With r²SCAN+rVV10, we obtain for Cs₃YTh₂S₆ (C2/m, No. 12) an interband ε2 (0.5 eV) of 0.27, an interband ε2 (0.75 eV) of 6.2, an interband ε2 (1 eV) of 4.4, an interband ε2 (1.25 eV) of 2.4, an interband ε2 (1.5 eV) of 1.7 and an interband ε2 (2 eV) of 1.9.

With DFT-PBEsol, we obtain for PNO (P32) a calculated band gap of 5.34 eV.

Calculations on Ag₂HgSnS₂Te₂ (C2, No. 5) with DFT-r2SCAN yield a volume of 28.9 Å³/atom.

With DFT-r2SCAN, we obtain for Pd4Au3Ga (I4/mmm) an elastic constant (C11) of 213 GPa, an elastic constant (C12) of 122 GPa, an elastic constant (C13) of 161 GPa, an elastic constant (C33) of 194 GPa, an elastic constant (C44) of 74.0 GPa and an elastic constant (C66) of 32.9 GPa.

Calculations on Y₂Fe₂Ge₂C (C2/m, No. 12) with DFT-r2SCAN yield a formation energy of -0.58 eV/atom.

Measurements on unstrained GeFe2O4 (Fd-3m) find a volume of 10.63 Å³/atom (diffraction). With DFT-r2SCAN, we obtain for GeFe2O4 (Fd-3m) (-1% biaxial strain in the (111) plane) a volume of 10.5 Å³/atom.

With DFT-r2SCAN, we obtain for Ca2OsH6 (Fm-3m) (at 300 K) a median free path (heat carriers) of 36 nm, a median speed (heat carriers) of 2.6 km/s and a median lifetime (heat carriers) of 14 ps.

Calculations on ordered Hf₀.₅Zr₀.₅IrCoIn (P-4m2, No. 115) ((001) in-plane biaxial strain of -2.4%, no out-of-plane cell relaxation) with DFT-HSE06 yield a net magnetic moment of 0.25 μB/atom.

With DFT-HSE06, we obtain for the scandium–lithium complex (Sc_Hf–Liᵢ) in monoclinic HfO₂ (P2₁/c, No. 14) a transition level above valence band (+1/0) of 0.32 eV and a transition level below conduction band (+1/0) of 5.37 eV.

Calculations on TiTe (P6₃/mmc, No. 194) with DFT-r2SCAN yield a formation energy of -0.76 eV/atom.

Calculations on ordered Mg₁.₅Hg₀.₅MnTe₃ (P3m1, No. 156) with PBEsol+SOC (remark: not the ground state) yield a net magnetic moment of 0.83 μB/atom.

With DFT-r2SCAN, we obtain for Eu₂AsCl (R-3m, No. 166) a largest atomic moment of 6.83 μB, a magnetisation of 1.43 T and a lead of parallel spins over the best other order of 13 meV per magnetic atom.

Calculations on K₆InO₄ (P6₃mc, No. 186) with DFT-r2SCAN yield an interband ε2 (0.5 eV) of 0.23, an interband ε2 (0.75 eV) of 13, an interband ε2 (1 eV) of 8.9, an interband ε2 (1.25 eV) of 2.6, an interband ε2 (1.5 eV) of 0.81 and an interband ε2 (2 eV) of 0.27.

Calculations on fcc Kr (Fm-3m, No. 225) with r²SCAN+rVV10 shifted to the HSE06 gap yield an onset of direct absorption at 10 per μm of 9.25 eV, a direct absorption at 589 nm of 0.00 per μm and an efficiency of an ideal solar cell 0.5 μm thick by direct absorption of 0.0 %.

Calculations on ordered Ta₂.₅Nb₀.₅Mo₂ (P4/mmm, No. 123) with DFT-r2SCAN yield an interband ε2 (0.5 eV) of 86, an interband ε2 (0.75 eV) of 40, an interband ε2 (1 eV) of 25, an interband ε2 (1.25 eV) of 24, an interband ε2 (1.5 eV) of 19 and an interband ε2 (2 eV) of 16.

With DFT-r2SCAN, we obtain for Sc₃ZnC (Pm-3m, No. 221) a largest atomic moment of 0.15 μB, a magnetisation of 0.11 T, a size of the spin polarisation at Fermi level of 52 % and a lead of parallel spins over the best other order of 12 meV per magnetic atom.

With DFT-r2SCAN, we obtain for MoPdGa (P-6m2, No. 187) a resistivity times mean free path, ρλ (in the basal plane) of 9.269 10⁻¹⁶ Ω m² and a resistivity times mean free path, ρλ (along c) of 6.817 10⁻¹⁶ Ω m².

Calculations on CaZrZnGa (F-43m, No. 216) with DFT-r2SCAN yield a phonon-limited resistivity at 300 K of 72.4 μΩ cm.

With DFT-r2SCAN, we obtain for LaY₃ (P6₃/mmc, No. 194) an interband ε2 (3 eV) of 9.7 and an interband ε2 (5 eV) of 3.6.

Calculations on SiGe₄C (P3m1, No. 156) (at p = 4.5 GPa) with GFN1-xTB (tight binding) yield a lowest optical phonon at the zone centre (negative if imaginary) of 39.39 cm⁻¹.

Calculations on Cs₂In₂As₂O₇ (Imm2, No. 44) with DFT-r2SCAN yield a hole mass (along b) of 1.9 m_e and a hole mass (along a) of 17 m_e.

With DFT-r2SCAN, we obtain for amorphous AlSiON (24 at.% Al, 16 at.% Si, 43.8 at.% O and 16.2 at.% N) (remark: a learned potential made the glass) a static dielectric constant of 8.035.

With DFT-r2SCAN, we obtain for Cu₂MgSn₃S₈ (R-3m, No. 166) an electronic permittivity of 8.94, an ionic permittivity of 5.42, a refractive index of 2.99, a birefringence of 0.128, a reflectance below the gap of 0.249 and an electronic polarisability of 49.3 Å³ per formula unit.

Calculations on Sr₅Ga₃TiTa₃O₁₈ (P3, No. 143) with DFT-r2SCAN yield a net magnetic moment of 0.00 μB/atom.